Calculated properties

crystal, space group, system, theory, volume per atom [Å³ per atom], experiment
digallium tritelluride, Fddd, -, PET-OMat-S (machine-learned potential), 29.9, -
TlPbVBr6, P312, -, r2SCAN+U+rVV10, 34.3, -
K4Na4SOSe2, I4mm, -, HSE, 25.9, -
CaMn3O5, P21/m, -, r2SCAN+U, 11.0, -
LuTiO3I, C2/m, -, r2SCAN+rVV10, 18.4, -
CdMg3S2Te2, Pm, +1.5% biaxial strain in the (001) plane, PET-MAD-S 1.6 (machine-learned potential), 28.9, -
Sr2NiCu3, Fmmm, -, r²SCAN, 21.4, -
Ba2IrO4, I4/mmm, -, r²SCAN, 15.4, -
PdV2AsTe, P21/m, -, SevenNet-0 (machine-learned potential), 18.6, -
HfAl2Ge, I4/mmm, -, r²SCAN, 16.9, -
MnCoSi2, P4/mmm, -, r²SCAN, 10.3, -
CdAlAsSe, R3m, -, SevenNet-0+D3(BJ) (machine-learned potential), 25.0, -
RbPbInCl4, I4mm, -, r2SCAN+rVV10, 35.8, -
KCaRhCl6, P-31c, -, r2SCAN+rVV10, 27.6, -
Y2CS, R3m, -0.75% biaxial strain in the (11-20) plane, r²SCAN, 19.0, -
Cu2SiSeS2, Cc, -, GGA-PBEsol, 18.0, -
Ag4TiNb3O12, R3c, -, r²SCAN, 12.0, -
dicalcium manganate, Cmce, -, r2SCAN+U, 11.5, -
Na3NiCr3S8, R-3m, -, r²SCAN, 18.5, -
C12H14O4S, P21, -, r2SCAN+rVV10, 9.3, -
Sc2Hf2O7, Fd-3m, -, r²SCAN, 11.9, -
cubic perovskite sodium niobium oxide, -, -, r²SCAN, 12.3, volume = 12.24 Å³/atom (diffraction)
ZrCu4Ag, F-43m, -, r²SCAN, 13.9, -
YZnAsO, P4/nmm, -, GGA-PBEsol, 16.8, -
CdZn2S3, Cc, -, Stillinger-Weber (force field), 21.4, -
CeIr3B, Pm-3m, -2.4% biaxial strain in the (001) plane, GGA-PBEsol, 14.6, -
Hf2ZrC, C2/m, -, r²SCAN, 18.5, -
PrScGe, I4/mmm, -, r²SCAN, 25.3, -
orthorhombic zinc monoantimonide, -, -, GGA-PBE, 25.2, volume = 24.41 Å³/atom (diffraction)
AgGaSTe, I212121, -, r2SCAN+D3(BJ)-ATM, 25.3, -
Sr(OH)2·H2O, Pmc21, -, r2SCAN+rVV10, 9.2, -
La2CdCl8, C2/m, -, r2SCAN+rVV10, 26.6, -